DFT results

With r2SCAN+U+rVV10, we obtain for NiAs₂O₆ in P3̄1m an incompressibility of 182 GPa.
With SOGGA, we obtain for Ti6In2N in P-3m1 (at 1.5 GPa) an electronic DOS in a window of about ±0.2 eV centered on the Fermi energy of 1.187 states/eV per atom.
Calculations on δ-AuSn in P6₃/mmc (ε_biax = -1% in the (0001) plane) with LAK yield a cell volume per atom of 24.9 Å³/atom. As measured, unstrained AuSn (P63/mmc) has a volume of 22.35 Å³/atom (diffraction).
With r2SCAN meta-GGA, we obtain for nickel iridium silicide (Ni₆Ir₂Si) in C2/m a total magnetic moment per atom of 0.46 μB/atom.
Calculations on sulfur substituting for oxygen (S_O) in B4 ZnO with HSE06 hybrid DFT yield a net spin magnetic moment ms at defect charge 0 of 0 μ_B.
With r2SCAN+D3(BJ)-ATM, we obtain for In2Sb2Te5S in Cm a ΔEf of -0.30 eV per atom.
With r2SCAN meta-GGA, we obtain for the Sc-Zr-Ir-Zn compound ScZrIrZn in F4̄3m a g(EF) of 0.40 per eV per atom.
With r2SCANh, we obtain for ZnBe2Te3 in Cc a calculated lowest direct bandgap of 3.26 eV, a calculated Eg (with SOC) of 2.58 eV, a crystal density of 5.29 g/cm³ and a formation energy with respect to competing phases of 11 meV atom⁻¹.
Calculations on nitrogen substituting for oxygen (N_O) in KNaLaNbO₅ in P4/nmm (Wyckoff position 2c at (0.25, 0.25, 0.97)) with r2SCAN with HSE06 band edges yield a (0/-1) charge transition level above the VBM of 1.82 eV and a (0/-1) charge transition level below the CBM of 3.24 eV.
With r2SCAN+U, we obtain for La3Al2VO9 in C2/m a number of electrons in occupied 5d states per La atom of 1.1, a VBM-referenced center of mass of the occupied La 5d partial DOS of -4.70 eV, a number of electrons in occupied 4f states per La atom of 0.2, a VBM-referenced center of mass of the occupied La 4f partial DOS of -3.63 eV, a number of electrons in occupied 3p states per Al atom of 0.6 and a VBM-referenced center of mass of the occupied Al 3p partial DOS of -5.94 eV.
Calculations on BaScO₂F in P4/mmm with r2SCAN shifted to the HSE06 gap yield a direct absorption onset at α = 1 μm⁻¹ of 5.51 eV, a calculated absorption edge offset above Eg of 0.67 eV, a direct absorption onset at α = 10 μm⁻¹ of 5.99 eV, an α at 589 nm (direct transitions only) of 0.00 per μm and an ideal solar cell efficiency for a 0.5 μm thick absorber with direct absorption only of 0.0 %.
Calculations on the Ru-Rh-Ag compound Ru₃Rh₂Ag in P3m1 with MACE-MPA-0 (machine-learned potential) yield a minimum optical phonon frequency ω_min at the Γ point (imaginary modes negative) of 59.00 cm^-1.